DFT results

crystal; space group; system; observed; method; remark; result
TaCo3Al2; P4/mmm; -; -; DFT (LDA); -; density of states within about 0.2 eV of the Fermi energy 0.500 states/eV per atom
VRe2Se4; P1; -; -; DFT (r2SCAN); -; E_f -0.6 eV/atom
Zn2NBr; Pna2_1; -; -; DFT (r2SCAN); -; "average self-force constant of Zn 172 N/m; average self-force constant of N 310 N/m; average self-force constant of Br 46 N/m"
CaFe2O4-type strontium yttrate; -; N_O defect, 4c site (0.29, 0.25, 0.82); -; r²SCAN with HSE06 band edges; further charges may be stable; "(+3/+2) CTL above the VBM 1.06 eV; (+3/+2) CTL below the CBM 4.24 eV; (+2/0) CTL above the VBM 1.19 eV; (+2/0) CTL below the CBM 4.12 eV; acceptor ionization energy (0/-1) 2.15 eV; (0/-1) CTL below the CBM 3.15 eV"
Be4CdSe2Te3; R3m; -; -; DFT (r2SCAN); doubtful; conduction-band effective mass 0.24 m_e
Ni2RhPt; I4/mmm; -; -; r²SCAN+SOC; -; "orbital magnetic moment of nickel with spins along c 0.057 μ_B; orbital moment per Pt atom (M ∥ a) 0.118 μ_B"
AgCuZn2Au2Si2Te8; P1; -; -; hybrid DFT (HSE06); -; theoretical VBM–CBM gap 1.2 eV
Zr3Ti3NiSb2; P-62m; -; -; DFT (r2SCAN); -; "zz component of the Sb electric-field-gradient tensor in its principal axis system -1.11 ×10²¹ V/m²; quadrupole asymmetry parameter for antimony 0.29; absolute value of the nuclear quadrupole coupling constant of antimony 14.6 MHz; highest zero-field quadrupole resonance frequency of the Sb nuclei 4.30 MHz"
HgCdTe2(001) [zincblende (100)]/CdTe(100) heterostructure; -; -; -; r²SCAN+rVV10 with HSE06 band edges; not checked against measurements; "valence-band edge of the film above that of the substrate 0.21 eV; conduction-band edge of the film above that of the substrate -0.65 eV"
Sr3Fe3N5; P-1; -; -; DFT (r2SCAN); without LO-TO splitting; highest Γ-point phonon frequency 691 cm-1
ZrTa2; P6_3/mmc; -; -; DFT (r2SCAN); -; "plasma frequency 3.25 eV; √⟨v_F²⟩ 2.28 ×10⁵ m/s; bulk resistivity × electron mean free path 11.7 ×10⁻¹⁶ Ω m²; lowest Drude plasma frequency 2.99 eV; ħω_p (max) 3.37 eV; ρ × λ (best axis) 10.8 ×10⁻¹⁶ Ω m²"
schafarzikite (FeSb2O4); -; -; ordered moment 3.8 μB (for Fe, 4.2 K); hybrid DFT (HSE06); -; site-resolved spin magnetic moment of Fe 3.47 μ_B
La5Ge2C2; Pbam; -; -; DFT (r2SCAN); -; "volume scaling exponent of the magnetic moment 0.69; bulk modulus under hydrostatic loading 57.1 GPa"
marcasite-type RuP2; Pnnm; -; a = 5.117, b = 5.891, c = 2.871 Å (diffraction, on the paper's own axes); DFT (r2SCAN); -; "unit cell dimension a 5.123 angstrom; b lattice parameter 5.910 angstrom; cell length c 2.900 angstrom"
Rb2Cu3CrF12; C2/m; -; -; r²SCAN+U; -; "nearest-neighbour bond length d(Cr–F) 1.89 angstrom; nearest-neighbour bond length d(Cu–F) 1.89 angstrom; nearest-neighbour bond length d(Rb–F) 2.89 angstrom"
LiNbO3-type FeInO3; -; -; -; r²SCAN+U; -; "largest local moment 3.93 μ_B; saturation magnetisation μ_0M_s 0.00 T; ferromagnetic stabilization energy relative to the lowest competing magnetic order -162 meV per magnetic atom"
KCeCl5; C2/c; -; -; DFT (r2SCAN); -; non-SOC r2SCAN band gap 1.65 eV
CdSnSiO5; C2/c; under 8 GPa; -; r²SCAN+D3(BJ)-ATM; -; cell volume per atom 11 A^3/atom
Fe2Co3Ni2; R3m; -; -; PET-OMat-S (machine-learned potential); without LO-TO splitting; highest Γ-point phonon frequency 283 cm-1
HoGa2; P6/mmm; -; -; phonons alone in r²SCAN, at 300 K; -; electron mean free path λ at 300 K (r2SCAN) 5.5 nm
indium(II) telluride; R3m; v_Te defect, 3a site (0, 0, 0.49), most favorable growth conditions for the defect; -; r²SCAN+rVV10 with HSE06 band edges; further charges may be stable; "charge-state 0 formation energy (EF at the VB maximum) 1.44 eV; charge-state -1 formation energy (EF at the VB maximum) 2.06 eV; charge-state -2 formation energy (EF at the VB maximum) 2.58 eV; charge-state -3 formation energy (EF at the VB maximum) 4.07 eV; charge-state -4 formation energy (EF at the VB maximum) 5.60 eV"
W2AlSi; P4mm; -; -; DFT (r2SCAN); -; "σ_abs/V for a small spherical nanoparticle in water at λ = 400–700 nm 6.8 μm²/μm³; σ_abs/V for a small spherical nanoparticle in water at λ = 700–1350 nm 3.3 μm²/μm³"
ilmenite-type LN; R-3; -; -; G₀W₀@r²SCAN (with r²SCAN's spin-orbit coupling added); -; "theoretical spin-orbit-corrected G0W0 minimum direct gap 6.03 eV; theoretical energy difference between the lowest direct and fundamental quasiparticle gaps (G₀W₀ including spin–orbit coupling) 0.00 eV"
Ta3VW4; P4/mmm; -; -; DFT-PBEsol; -; "minimum optical phonon frequency ω_min at the Γ point (imaginary modes negative) 49.30 cm-1; phonon-limited basal-plane resistivity at 300 K 6.370 micro-ohm cm; phonon-limited electrical resistivity ρc at 300 K 8.045 micro-ohm cm; electron-phonon coupling strength λ 0.442; 300 K electron mean free path 11.23 nm"
C14H12Cl6Si2; P-1; +1.5% biaxial strain in the (001) plane; -; PBEsol+D3(BJ); -; theoretical VBM–CBM gap 4.1 eV
Sr2NiPtO6; P2_1/c; -; -; r²SCAN+U; -; "volume scaling exponent of the magnetic moment 0.01; bulk modulus under hydrostatic loading 145 GPa"
RbPdH2; Cmcm; -; -; DFT (r2SCAN); -; "plasma frequency 2.93 eV; √⟨v_F²⟩ 6.84 ×10⁵ m/s; bulk resistivity × electron mean free path 43.3 ×10⁻¹⁶ Ω m²; lowest Drude plasma frequency 0.75 eV; ħω_p (max) 4.84 eV; ρ × λ (best axis) 17.2 ×10⁻¹⁶ Ω m²"
MgNbRu2; P4/mmm; -; -; DFT (r2SCAN); -; "wavelength of the reflectance dip 410 nm; reflectance at the local minimum of the reflection spectrum 50 %"
cubic Laves phase terbium dialuminide; -; -; -; DFT-PBEsol; -; "density of states within about 0.4 eV of the Fermi energy 2.404 states/eV per atom; spin polarization ratio near the Fermi energy -78.13 %; maximum spin magnetic moment on a single atom 6.049 μ_B"
Sr3Bi2; R-3c; -; -; r²SCAN+rVV10; -; "mean Sr Bader volume 25.5 Å^3; mean Bi Bader volume 75.5 Å^3"
Nb4GaC2As; P-6m2; -; -; DFT (r2SCAN); -; DOS(EF) 0.33 per eV per atom
lithium monophosphide; P2_1/c; -; density 2.022 g/cm³ (LiAs type, single crystal, X-ray density, X-ray diffraction); DFT (r2SCAN); -; "density 2.01 g/cm3; formation energy with respect to competing phases -8 meV/atom; cohesive energy 3.09 eV/atom"